Computed values

When rubidium gallium telluride (RbGaTe2) [I-42d] is calculated with first-order quasi-harmonic phonons in HSE06+D3 (with r2SCAN's k-mesh correction), the average linear thermal expansion coefficient at 300 K (HSE06) is 22.8 10⁻⁶/K, the average Grüneisen parameter at 300 K (HSE06) is 1.19, the (∂P/∂T)_V at 300 K (HSE06) is 1.37 MPa/K, the Reuss bound on the bulk modulus at 300 K calculated with the HSE06 hybrid functional is 18.6 GPa, the specific heat at constant pressure at 300 K calculated with HSE06 is 99.2 J/(mol K) and the V(300 K) from first-order QHA with HSE06 is 35.46 Å3/atom.

We ran first-order quasi-harmonic phonons in HSE06 (with r2SCAN's k-mesh correction) on silver zinc silicide (Ag9Zn2Si2) [I-43m] and found that its average linear thermal expansion coefficient at 300 K (HSE06) is 23.3 10⁻⁶/K, its average Grüneisen parameter at 300 K (HSE06) is 2.44, its (∂P/∂T)_V at 300 K (HSE06) is 5.82 MPa/K, its Reuss bound on the bulk modulus at 300 K calculated with the HSE06 hybrid functional is 76.4 GPa, its specific heat at constant pressure at 300 K calculated with HSE06 is 333 J/(mol K) and its V(300 K) from first-order QHA with HSE06 is 17.24 Å3/atom.

When Ba2HBr2F [P4/nmm] is calculated with first-order quasi-harmonic phonons in HSE06 (with r2SCAN's k-mesh correction), the average linear thermal expansion coefficient at 300 K (HSE06) is 25.1 10⁻⁶/K, the average Grüneisen parameter at 300 K (HSE06) is 1.72, the (∂P/∂T)_V at 300 K (HSE06) is 2.40 MPa/K, the Reuss bound on the bulk modulus at 300 K calculated with the HSE06 hybrid functional is 29.4 GPa, the specific heat at constant pressure at 300 K calculated with HSE06 is 135.6 J/(mol K) and the V(300 K) from first-order QHA with HSE06 is 26.35 Å3/atom.

When Sr6Mg23Cd intermetallic [Fm-3m] is calculated with first-order quasi-harmonic phonons in HSE06 (with r2SCAN's k-mesh correction), the average linear thermal expansion coefficient at 300 K (HSE06) is 20.7 10⁻⁶/K, the average Grüneisen parameter at 300 K (HSE06) is 1.25, the (∂P/∂T)_V at 300 K (HSE06) is 1.75 MPa/K, the Reuss bound on the bulk modulus at 300 K calculated with the HSE06 hybrid functional is 26.9 GPa, the specific heat at constant pressure at 300 K calculated with HSE06 is 744 J/(mol K) and the V(300 K) from first-order QHA with HSE06 is 28.83 Å3/atom.

When NaNb3O8 [P21/c] is calculated with first-order quasi-harmonic phonons in HSE06 (with r2SCAN's k-mesh correction), the average linear thermal expansion coefficient at 300 K (HSE06) is 8.9 10⁻⁶/K, the linear expansion coefficient α averaged over 300–1000 K with the HSE06 hybrid functional is 10.0 10⁻⁶/K, the average Grüneisen parameter at 300 K (HSE06) is 0.98, the (∂P/∂T)_V at 300 K (HSE06) is 2.48 MPa/K, the Reuss bound on the bulk modulus at 300 K calculated with the HSE06 hybrid functional is 89.3 GPa and the specific heat at constant pressure at 300 K calculated with HSE06 is 228 J/(mol K).

We ran first-order quasi-harmonic phonons in HSE06 (with r2SCAN's k-mesh correction) on ScSbO4 [P21/c] and found that its average linear thermal expansion coefficient at 300 K (HSE06) is 3.8 10⁻⁶/K, its linear expansion coefficient α averaged over 300–1000 K with the HSE06 hybrid functional is 5.2 10⁻⁶/K, its average Grüneisen parameter at 300 K (HSE06) is 0.85, its (∂P/∂T)_V at 300 K (HSE06) is 2.19 MPa/K, its Reuss bound on the bulk modulus at 300 K calculated with the HSE06 hybrid functional is 189.5 GPa and its specific heat at constant pressure at 300 K calculated with HSE06 is 109.8 J/(mol K).

When NiSi2 [Fm-3m] is calculated with first-order quasi-harmonic phonons in HSE06 (with r2SCAN's k-mesh correction), the average linear thermal expansion coefficient at 300 K (HSE06) is 10.0 10⁻⁶/K, the linear expansion coefficient α averaged over 300–1000 K with the HSE06 hybrid functional is 11.2 10⁻⁶/K, the average Grüneisen parameter at 300 K (HSE06) is 1.73, the (∂P/∂T)_V at 300 K (HSE06) is 4.73 MPa/K, the Reuss bound on the bulk modulus at 300 K calculated with the HSE06 hybrid functional is 154.8 GPa and the specific heat at constant pressure at 300 K calculated with HSE06 is 65.7 J/(mol K). As measured, it has a linear thermal expansion coefficient of 12.06 10⁻⁶/K.

We ran first-order quasi-harmonic phonons in HSE06+D3 (with r2SCAN's k-mesh correction) on bismuth mercury oxide (Bi2HgO4) [C2/m] and found that its average linear thermal expansion coefficient at 300 K (HSE06) is 13.6 10⁻⁶/K, its linear expansion coefficient α averaged over 300–1000 K with the HSE06 hybrid functional is 14.2 10⁻⁶/K, its average Grüneisen parameter at 300 K (HSE06) is 0.75, its (∂P/∂T)_V at 300 K (HSE06) is 1.58 MPa/K, its Reuss bound on the bulk modulus at 300 K calculated with the HSE06 hybrid functional is 35.1 GPa and its specific heat at constant pressure at 300 K calculated with HSE06 is 149.1 J/(mol K).

We ran first-order quasi-harmonic phonons in HSE06 (with r2SCAN's k-mesh correction) on strontium zinc oxide (SrZn2O3) [Immm] and found that its average linear thermal expansion coefficient at 300 K (HSE06) is 14.9 10⁻⁶/K, its average Grüneisen parameter at 300 K (HSE06) is 1.96, its (∂P/∂T)_V at 300 K (HSE06) is 5.56 MPa/K, its Reuss bound on the bulk modulus at 300 K calculated with the HSE06 hybrid functional is 120.2 GPa, its specific heat at constant pressure at 300 K calculated with HSE06 is 131.4 J/(mol K) and its V(300 K) from first-order QHA with HSE06 is 12.58 Å3/atom.

When lutetium tungsten oxide (Lu2WO6) [P2/c] is calculated with first-order quasi-harmonic phonons in HSE06 (with r2SCAN's k-mesh correction), the average linear thermal expansion coefficient at 300 K (HSE06) is 7.8 10⁻⁶/K, the linear expansion coefficient α averaged over 300–1000 K with the HSE06 hybrid functional is 9.0 10⁻⁶/K, the average Grüneisen parameter at 300 K (HSE06) is 1.50, the (∂P/∂T)_V at 300 K (HSE06) is 3.92 MPa/K, the Reuss bound on the bulk modulus at 300 K calculated with the HSE06 hybrid functional is 164.5 GPa and the specific heat at constant pressure at 300 K calculated with HSE06 is 172.8 J/(mol K).

We ran first-order quasi-harmonic phonons in HSE06 (with r2SCAN's k-mesh correction) on lanthanum magnesium phosphide (LaMg2P2) [P-3m1] and found that its average linear thermal expansion coefficient at 300 K (HSE06) is 11.0 10⁻⁶/K, its linear expansion coefficient α averaged over 300–1000 K with the HSE06 hybrid functional is 11.9 10⁻⁶/K, its average Grüneisen parameter at 300 K (HSE06) is 1.42, its (∂P/∂T)_V at 300 K (HSE06) is 2.41 MPa/K, its Reuss bound on the bulk modulus at 300 K calculated with the HSE06 hybrid functional is 71.1 GPa and its specific heat at constant pressure at 300 K calculated with HSE06 is 115.5 J/(mol K).

We ran first-order quasi-harmonic phonons in HSE06 (with r2SCAN's k-mesh correction) on Zn3BeSi2O8 [R3] and found that its average linear thermal expansion coefficient at 300 K (HSE06) is 2.2 10⁻⁶/K, its linear expansion coefficient α averaged over 300–1000 K with the HSE06 hybrid functional is 3.9 10⁻⁶/K, its average Grüneisen parameter at 300 K (HSE06) is 0.38, its (∂P/∂T)_V at 300 K (HSE06) is 0.90 MPa/K, its Reuss bound on the bulk modulus at 300 K calculated with the HSE06 hybrid functional is 139.6 GPa and its specific heat at constant pressure at 300 K calculated with HSE06 is 234 J/(mol K).

We ran first-order quasi-harmonic phonons in HSE06 (with r2SCAN's k-mesh correction) on aluminum niobium oxide (AlNbO3) [Pmn21] and found that its average linear thermal expansion coefficient at 300 K (HSE06) is 2.7 10⁻⁶/K, its linear expansion coefficient α averaged over 300–1000 K with the HSE06 hybrid functional is 4.2 10⁻⁶/K, its average Grüneisen parameter at 300 K (HSE06) is 0.45, its (∂P/∂T)_V at 300 K (HSE06) is 1.16 MPa/K, its Reuss bound on the bulk modulus at 300 K calculated with the HSE06 hybrid functional is 144.9 GPa and its specific heat at constant pressure at 300 K calculated with HSE06 is 84.5 J/(mol K).

When MgSiF6 [R-3] is calculated with first-order quasi-harmonic phonons in HSE06 (with r2SCAN's k-mesh correction), the average linear thermal expansion coefficient at 300 K (HSE06) is 20.8 10⁻⁶/K, the average Grüneisen parameter at 300 K (HSE06) is 0.73, the (∂P/∂T)_V at 300 K (HSE06) is 1.86 MPa/K, the specific heat at constant pressure at 300 K calculated with HSE06 is 150.4 J/(mol K), the V(300 K) from first-order QHA with HSE06 is 12.19 Å3/atom and the absolute ratio of negative- to positive-Grüneisen mode contributions to thermal expansion at 300 K (HSE06) is 0.00 %.

When La2InTe [R-3m] is calculated with first-order quasi-harmonic phonons in HSE06 (with r2SCAN's k-mesh correction), the average linear thermal expansion coefficient at 300 K (HSE06) is 9.8 10⁻⁶/K, the linear expansion coefficient α averaged over 300–1000 K with the HSE06 hybrid functional is 10.1 10⁻⁶/K, the average Grüneisen parameter at 300 K (HSE06) is 1.22, the (∂P/∂T)_V at 300 K (HSE06) is 1.44 MPa/K, the Reuss bound on the bulk modulus at 300 K calculated with the HSE06 hybrid functional is 47.8 GPa and the specific heat at constant pressure at 300 K calculated with HSE06 is 100.0 J/(mol K).

When Sc4Ir2Pd intermetallic [R-3m] is calculated with first-order quasi-harmonic phonons in HSE06 (with r2SCAN's k-mesh correction), the average linear thermal expansion coefficient at 300 K (HSE06) is 9.6 10⁻⁶/K, the linear expansion coefficient α averaged over 300–1000 K with the HSE06 hybrid functional is 10.1 10⁻⁶/K, the average Grüneisen parameter at 300 K (HSE06) is 1.73, the (∂P/∂T)_V at 300 K (HSE06) is 3.61 MPa/K, the Reuss bound on the bulk modulus at 300 K calculated with the HSE06 hybrid functional is 123.1 GPa and the specific heat at constant pressure at 300 K calculated with HSE06 is 169.4 J/(mol K).

When BaY4Ge3Si2O17 [P21/m] is calculated with first-order quasi-harmonic phonons in HSE06 (with r2SCAN's k-mesh correction), the average linear thermal expansion coefficient at 300 K (HSE06) is 3.5 10⁻⁶/K, the linear expansion coefficient α averaged over 300–1000 K with the HSE06 hybrid functional is 4.7 10⁻⁶/K, the average Grüneisen parameter at 300 K (HSE06) is 0.53, the (∂P/∂T)_V at 300 K (HSE06) is 1.13 MPa/K, the Reuss bound on the bulk modulus at 300 K calculated with the HSE06 hybrid functional is 105.7 GPa and the specific heat at constant pressure at 300 K calculated with HSE06 is 491 J/(mol K).

We ran first-order quasi-harmonic phonons in HSE06 (with r2SCAN's k-mesh correction) on LiAl2PS2 [I-4m2] and found that its average linear thermal expansion coefficient at 300 K (HSE06) is 7.2 10⁻⁶/K, its linear expansion coefficient α averaged over 300–1000 K with the HSE06 hybrid functional is 8.9 10⁻⁶/K, its average Grüneisen parameter at 300 K (HSE06) is 0.72, its (∂P/∂T)_V at 300 K (HSE06) is 1.23 MPa/K, its Reuss bound on the bulk modulus at 300 K calculated with the HSE06 hybrid functional is 56.1 GPa and its specific heat at constant pressure at 300 K calculated with HSE06 is 125.4 J/(mol K).

When MnP-type nickel monosilicide (NiSi) [Pnma] is calculated with first-order quasi-harmonic phonons in HSE06 (with r2SCAN's k-mesh correction), the average linear thermal expansion coefficient at 300 K (HSE06) is 9.4 10⁻⁶/K, the linear expansion coefficient α averaged over 300–1000 K with the HSE06 hybrid functional is 10.4 10⁻⁶/K, the average Grüneisen parameter at 300 K (HSE06) is 1.64, the (∂P/∂T)_V at 300 K (HSE06) is 5.02 MPa/K, the Reuss bound on the bulk modulus at 300 K calculated with the HSE06 hybrid functional is 175.3 GPa and the specific heat at constant pressure at 300 K calculated with HSE06 is 44.2 J/(mol K). As measured, NiSi (Pnma) has a bulk modulus of 165 GPa (powder, 300 K, synchrotron X-ray diffraction in a diamond anvil cell) and a heat capacity of 10.9 cal/(mol K) (293 K). As measured, NiSi (Pnma) has a linear thermal expansion coefficient of 12 10⁻⁶/K (approximate average for polycrystalline thin film).

When ilmenite-type magnesium metagermanate (MgGeO3) is calculated with first-order quasi-harmonic phonons in HSE06 (with r2SCAN's k-mesh correction), the average linear thermal expansion coefficient at 300 K (HSE06) is 7.3 10⁻⁶/K, the linear expansion coefficient α averaged over 300–1000 K with the HSE06 hybrid functional is 9.2 10⁻⁶/K, the average Grüneisen parameter at 300 K (HSE06) is 1.31, the (∂P/∂T)_V at 300 K (HSE06) is 3.94 MPa/K, the Reuss bound on the bulk modulus at 300 K calculated with the HSE06 hybrid functional is 177.8 GPa and the specific heat at constant pressure at 300 K calculated with HSE06 is 89.0 J/(mol K). As measured, it has a linear thermal expansion coefficient of 7.77 10⁻⁶/K (333 K, X-ray powder diffraction) and a bulk modulus of 195 GPa (ilmenite, powder, isothermal, diamond anvil cell XRD).

We ran first-order quasi-harmonic phonons in HSE06 (with r2SCAN's k-mesh correction) on Y4Ni3Zn intermetallic [Pmm2] and found that its average linear thermal expansion coefficient at 300 K (HSE06) is 12.7 10⁻⁶/K, its linear expansion coefficient α averaged over 300–1000 K with the HSE06 hybrid functional is 13.2 10⁻⁶/K, its average Grüneisen parameter at 300 K (HSE06) is 1.39, its (∂P/∂T)_V at 300 K (HSE06) is 2.70 MPa/K, its Reuss bound on the bulk modulus at 300 K calculated with the HSE06 hybrid functional is 68.8 GPa and its specific heat at constant pressure at 300 K calculated with HSE06 is 200.0 J/(mol K).

When GaSiPN4 [R-3] is calculated with first-order quasi-harmonic phonons in HSE06 (with r2SCAN's k-mesh correction), the average linear thermal expansion coefficient at 300 K (HSE06) is 1.4 10⁻⁶/K, the linear expansion coefficient α averaged over 300–1000 K with the HSE06 hybrid functional is 2.8 10⁻⁶/K, the average Grüneisen parameter at 300 K (HSE06) is 0.44, the (∂P/∂T)_V at 300 K (HSE06) is 0.95 MPa/K, the Reuss bound on the bulk modulus at 300 K calculated with the HSE06 hybrid functional is 229.2 GPa and the specific heat at constant pressure at 300 K calculated with HSE06 is 99.4 J/(mol K).

We ran first-order quasi-harmonic phonons in HSE06 (with r2SCAN's k-mesh correction) on CaLaMgTaO6 [P21] and found that its average linear thermal expansion coefficient at 300 K (HSE06) is 9.1 10⁻⁶/K, its linear expansion coefficient α averaged over 300–1000 K with the HSE06 hybrid functional is 10.4 10⁻⁶/K, its average Grüneisen parameter at 300 K (HSE06) is 1.51, its (∂P/∂T)_V at 300 K (HSE06) is 3.99 MPa/K, its Reuss bound on the bulk modulus at 300 K calculated with the HSE06 hybrid functional is 143.9 GPa and its specific heat at constant pressure at 300 K calculated with HSE06 is 200 J/(mol K).

When antifluorite beryllium carbide (Be2C) is calculated with first-order quasi-harmonic phonons in HSE06 (with r2SCAN's k-mesh correction), the average linear thermal expansion coefficient at 300 K (HSE06) is 6.7 10⁻⁶/K, the linear expansion coefficient α averaged over 300–1000 K with the HSE06 hybrid functional is 10.5 10⁻⁶/K, the average Grüneisen parameter at 300 K (HSE06) is 1.31, the (∂P/∂T)_V at 300 K (HSE06) is 4.08 MPa/K, the Reuss bound on the bulk modulus at 300 K calculated with the HSE06 hybrid functional is 202.1 GPa and the specific heat at constant pressure at 300 K calculated with HSE06 is 38.1 J/(mol K). As measured, Be2C (Fm-3m) has a linear thermal expansion coefficient of 10.5 10⁻⁶/K (293 to 973 K, mean) and a heat capacity of 41.97 J/(mol K) (ceramic, 302 to 372 K, 2-12 wt% impurities or additions, over 90% dense).